DFT results

DFT (r2SCAN) predicts that N-phase NaNbO₃ has an elastic tensor component C11 of 219 GPa, an elastic tensor component C12 of 78.7 GPa, an elastic tensor component C13 of 68.8 GPa, an elastic tensor component C33 of 199 GPa, an elastic tensor component C44 of 41.0 GPa and an elastic tensor component C14 of 21.7 GPa.
DFT (r2SCAN) gives BaYPd₂ (space group P4/mmm) a bulk modulus B of 57 GPa.
AM05+SOC gives TaZrCrRu (space group P4mm) a density of states N(E) averaged over approximately E_F ± 0.2 eV of 0.751 states/eV per atom, a largest local magnetic moment (spin contribution) of 0.604 μB and a maximum absolute m_orb over all atomic sites of 0.012 μB.
r2SCAN+rVV10 predicts that C₁₀H₈Cl₂N₂OPb (space group C2) has an E above hull of 278 meV/atom, an atomization energy per atom of 4.93 eV atom⁻¹, a crystal density of 2.55 g/cm3 and a formation energy with SOC of -0.170 eV atom⁻¹.
r2SCAN+rVV10 gives PrBr2 (space group R3m) a CBM effective mass of 1.70 m0.
DFT (r2SCAN) gives Pd₁₄AuSn (space group Amm2) a Bader partial charge averaged over Pd sites of -0.05 e, a Bader partial charge averaged over Au sites of -0.28 e and a Bader partial charge averaged over Sn sites of 0.96 e.
hybrid DFT (HSE06) predicts that PbSe₃ (space group P2₁/m) has a calculated minimum direct energy gap of 0.54 eV.
DFT (r2SCAN) predicts that TaWAl6 (space group P4/mmm) has an avg. Im ε_inter for λ from 800 to 2500 nm of 16.
DFT (r2SCAN) gives Sc₄Ni₂IrZn (space group R3̄m) a bulk modulus B of 117 GPa.
DFT (r2SCAN) predicts that Mg₃Y₄Fe₂ (space group P2/m) has a net spin moment of 0.34 μ_B/atom.
optB88-vdW predicts that α-Ga₂O₃ (space group R3̄c) has a calculated E_gap of 2.13 eV. Experiment gives it a band gap of 5.1 eV (α, corundum).
r2SCAN with HSE06's shift predicts that amorphous Se-Ge-Te-In (27 at.% Ge, 26 at.% Te and 18 at.% In, balance Se) (remark: a learned potential made the glass) has a n at 1550 nm of 3.694.
r2SCAN+rVV10 predicts that C₃₆H₃₆N₂Si₂ (space group P1̄) has a bulk modulus B of 12 GPa.
DFT (r2SCAN) gives Cs₂KAgO(NO₃)F (space group P3) (no spin) a heat of formation of -1.32 eV atom⁻¹.
DFT (r2SCAN) predicts that V3GaN (space group Pm-3m) has a mean V Bader volume of 10.9 Å³, a mean Ga Bader volume of 19.3 Å³ and a mean N Bader volume of 9.8 Å³.
DFT (r2SCAN) predicts that Y₂CoTi₂N₅ (space group R3̄m) (remark: the magnetic order is undecided) has a net spin moment of 0.20 μ_B/atom.
r2SCAN+U gives FeScF6 (space group Fm-3m) an E above hull of 12 meV/atom and a crystal density of 2.90 g/cm3.
r2SCAN shifted to the HSE06 gap predicts that petedunnite (CaZnSi₂O₆) (space group C2/c) has a refractive index at 589 nm at 36° to the c axis of 1.70, an index of refraction for b-polarized light (589 nm) of 1.71 and a 589 nm refractive index along an indicatrix axis inclined at 52° to a of 1.73. Measurements on CaZnSi2O6 (C2/c) find a refractive index of 1.72 (powder, at 589 nm, middle principal value, optical microscopy).
DFT (r2SCAN) predicts that Sr₂MgH₆ (space group P3̄m1) has a CBM effective mass of 0.43 m0.
DFT (r2SCAN) gives MgTiCoRh (space group F4̄3m) an elastic tensor component C11 of 220 GPa, an elastic tensor component C12 of 101 GPa and an elastic tensor component C44 of 77.9 GPa.
hybrid DFT (HSE06) predicts that ThOF2 (space group Pmmn) has a calculated direct band gap of 6.510 eV and a reciprocal of the direction-averaged inverse hole effective mass of 0.983 m0.
DFT (r2SCAN) predicts that amorphous Te-Ge-As (20 at.% Ge and 13 at.% As, balance Te) (remark: a learned potential made the glass) has an ε(0) of 23.424.
r2SCAN+rVV10 gives Mg₂ZnSe₆(1 0 0) (space group P2₁/c) a surface ionization potential (IP) of 5.23 eV.
DFT (r2SCAN) predicts that La₃Rh₂Ga₃ (space group C2/m) has a heat of formation of -0.80 eV atom⁻¹.